At the r²SCAN with spin–orbit coupling level, BaCdSbF (P4/nmm) (remark: The undoped crystal's own electrons and holes change the coefficient by 10 μV/K or more up to 10¹⁹ per cm³ at 600 K and up to 10¹⁹ at 900 K, and the second set's often at heavier doping and lower temperature too. Those values, of which some even have their sign reversed, hang on the gap, and on giving electrons and holes the same relaxation time. r2SCAN usually makes a gap too narrow. HSE06 gives these bands a gap of 0.65 eV) shows an intrinsic a-axis conductivity normalised by the relaxation time τ at 300 K of 0.0024 ×10¹⁸ per Ω m s, an intrinsic a-axis conductivity normalised by the relaxation time τ at 600 K of 0.22 ×10¹⁸ per Ω m s, an intrinsic a-axis conductivity normalised by the relaxation time τ at 900 K of 1.2 ×10¹⁸ per Ω m s, a c-axis electrical conductivity per relaxation time σ/τ of the undoped material at 300 K of 8.3e-05 ×10¹⁸ per Ω m s, a c-axis electrical conductivity per relaxation time σ/τ of the undoped material at 600 K of 0.0053 ×10¹⁸ per Ω m s and a c-axis electrical conductivity per relaxation time σ/τ of the undoped material at 900 K of 0.022 ×10¹⁸ per Ω m s.
According to DFT (r2SCAN), Na₂AgSiO₄ (P4/nmm) has a volume of 14 Å3/atom.
At the DFT (r2SCAN) level, KGdGe₂O₆ (C2/c) shows an electric field gradient (EFG) Vzz at potassium nuclei of 1.74 ×10²¹ V/m², an EFG asymmetry parameter η at the K site of 0.53, a K NQCC (absolute value) of 2.54 MHz, a highest NQR transition frequency for K of 1.33 MHz, an electric field gradient (EFG) Vzz at gadolinium nuclei of 14.6 ×10²¹ V/m² and an EFG asymmetry parameter η at the Gd site of 0.15.
According to SOGGA, KAg2 (Imma) (on the lattice of KIn2) has a DOS within ~0.2 eV of EF of 0.350 states/eV per atom.
According to r²SCAN+rVV10, MgSe(100) grown on Sc₂O₃(110) has an interface separation energy of 0.87 J m-2, a smallest cross-interface atomic separation of 2.00 Å and a potential step due to the interface dipole of 1.39 eV.
At the r²SCAN with spin–orbit coupling level, Mn₂PtAuSb₂ (R3m) shows a m_orb(Pt) for M ∥ c of 0.024 Bohr magnetons and a mL(Pt) with spins along the a direction of 0.024 Bohr magnetons.
At the rev-vdW-DF2 level, ordered Sn₀.₇₅Ge₀.₂₅S₂ (P1) shows a volume of 27 Å3/atom.
According to r²SCAN+U shifted to the HSE06 gap, FePtGaO₆ (P-31c) has a n⊥c (λ = 589 nm) of 0.90 and a nc(589 nm) of 0.96.
According to PET-MAD-S 1.6 (machine-learned potential), MgAg₂SiS₂Se₂ (C2) (remark: without LO-TO splitting) has a highest optical phonon frequency at Γ of 481 cm-1.
At the r²SCAN+rVV10 level, La₄SnBiTe₂ (P2/m) shows a 5s-projected local density of states at the Fermi level per eV per tellurium atom of 0.002 and a 5p-projected local density of states at the Fermi level per eV per tellurium atom of 0.049.
According to DFT (r2SCAN), AgZn (Cm) has a volume of 16 Å3/atom. Measurements on AgZn (Pm-3m) find a volume of 15.72 Å³/atom (diffraction).
At the DFT (r2SCAN) level, barium aluminosilicate (BaAl₂Si₂O₈) (P-3) shows a number of 5p electrons per barium atom in filled states of 5.9, a DOS-weighted average of E − E_VBM over occupied Ba 5p states of -10.12 eV, a number of 3p electrons per aluminum atom in filled states of 0.7, a DOS-weighted average of E − E_VBM over occupied Al 3p states of -3.23 eV, a number of 3p electrons per silicon atom in filled states of 0.9 and a DOS-weighted average of E − E_VBM over occupied Si 3p states of -3.67 eV.
According to revTPSS, YCd4O(BO3)3 (Cm) has a formation energy per atom of -2.0 eV/atom.
According to r²SCAN with the coupling to phonons, Sc₇O₈ (Fm-3m) (spin-orbit: if heavy) has a γ (r2SCAN, with SOC correction if any) of 16.08 mJ/(mol K²).
According to DFT (r2SCAN), Ba2RhNbO6 (P63/mmc) (at 300 K) has a median MFP of heat-carrying phonons of 40 nm, a v_median of heat-carrying phonons of 2.8 km/s and a median lifetime of heat-carrying phonons of 14 ps.
At the DFT (r2SCAN) level, Mg₄NiRh₃ (R-3m) shows a shear modulus of elasticity of 61.9 GPa, a Young's modulus of elasticity of 159 GPa, a Poisson's ratio σ of 0.28, a mass density of 6.66 g/cc, a B of 121 GPa and an elastic anisotropy (universal index) of 0.47.
According to DFT-PBEsol, Rb₄OSe (P4/mmm) (remark: doubtful) has a hole conductivity effective mass (directional harmonic mean) of 3.391 m_0.
At the DFT (r2SCAN) level, TlBi₂InO₆ (R3) shows an electron density-of-states effective mass of 4.6 m_0, an effective density of states in the conduction band at 300 K of 2.5e+20 cm⁻³, an E_CB2 − E_CB1 of 1.88 eV, a mh* of 4.1 m_0, a m*_DOS,h of 13 m_0 and a valence band effective density of states Nv at 300 K of 1.2e+21 cm⁻³.
According to r²SCAN with spin-orbit coupling, self-consistent, Co2IrSb (I-4m2) has a magnetic anisotropy energy density K calculated self-consistently with r²SCAN of -2.78 MJ/m³ and a self-consistent r2SCAN magnetic anisotropy energy per magnetic atom of -0.477 meV.
According to DFT-PBEsol, a neutral Cu-site vacancy in Sr₃Cu₂Sn₇ (P2/m) (24-atom supercell, elemental reference states) has a ΔEf of 0.3 eV.
According to DFT (r2SCAN), the (001) surface plane of NbFe₁₀Co₁₆Ni₈Ga₁₃ (Pmm2) has a specific surface energy of 1.4 J m-2.
According to DFT (r2SCAN), CaAu₁₀Bi (Pmmm) has an interband imaginary permittivity ε″ at 0.5 eV of 58, an interband imaginary permittivity ε″ at 0.75 eV of 64, an interband imaginary permittivity ε″ at 1 eV of 47, an interband imaginary permittivity ε″ at 1.25 eV of 31, an interband imaginary permittivity ε″ at 1.5 eV of 24 and an interband imaginary permittivity ε″ at 2 eV of 13.
At the DFT (r2SCAN) level, Y₆PtO₁₂ (R-3) (T/K = 600) shows a cubic anharmonic force as a percentage of the harmonic force at classical thermal displacements of 23, a percentage contribution of four-phonon processes to the scattering of heat-carrying phonons of 13 and a Wigner coherence term as a percentage of total κL of 29.
According to DFT (r2SCAN), K₃MoN₃ (Cmcm) has a Pugh ratio (K/G) of 1.92, a longitudinal elastic wave velocity (vl) of 5.39 km/s, a transverse sound velocity of 2.99 km/s, an average sound speed v_avg of 3.33 km/s, a Debye temperature of 367 K and an amorphous limit of the lattice thermal conductivity of 0.87 W m⁻¹ K⁻¹.
At the r²SCAN+rVV10 level, CuHg₂GaTe₄ (Pmn2₁) shows a volume of 31 Å3/atom.
At the PBEsol+DMFT level, the (11-20) surface plane of CoPt₃ (R-3m) (5.4 Å thick) shows a maximum PM-phase persistent d-shell moment of 1.787 Bohr magnetons and a largest instantaneous d-shell moment m_inst of 2.011 Bohr magnetons.
According to HISS, the (11-20) surface plane of MgHf₂C (R3m) (9.8 Å thick) has a work function of 3.4 eV.
According to r²SCAN+U, NaNiCo₂F₈ (Cmmm) has a Ni NQCC (absolute value) of 8.70 MHz, a highest NQR transition frequency for Ni of 4.36 MHz, an electric field gradient (EFG) Vzz at cobalt nuclei of 10.6 ×10²¹ V/m², an EFG asymmetry parameter η at the Co site of 0.51, a Co NQCC (absolute value) of 107 MHz and a highest NQR transition frequency for Co of 22.4 MHz.
At the r²SCAN+rVV10 with HSE06 band edges level, Te-site N in chalcopyrite lithium aluminum telluride (in the growth regime where the defect forms most readily) (remark: further charges may be stable) shows a defect formation energy of the 0 charge state for EF at the valence band edge of 3.17 eV and a defect formation energy of the -1 charge state for EF at the valence band edge of 3.74 eV.
At the DFT (r2SCAN) level, YNi₃CuAl (P2/m) shows a single-crystal elastic constant C44 of 70.8 GPa, a single-crystal elastic constant C55 of 66.6 GPa, a single-crystal elastic constant C66 of 67.0 GPa, a single-crystal elastic constant C15 of -9.8 GPa, a single-crystal elastic constant C25 of 6.5 GPa and a single-crystal elastic constant C35 of 4.7 GPa.
At the EV93 level, Mg₂AgInSe₄ (I-42m) (+0.75% isotropic strain within the (100) plane) shows a calculated bandgap energy of 1.8 eV.
At the DFT (r2SCAN) level, AuBe5-type ZrNi5 (F-43m) shows an electric field gradient (EFG) Vzz at zirconium nuclei of 0.00 ×10²¹ V/m².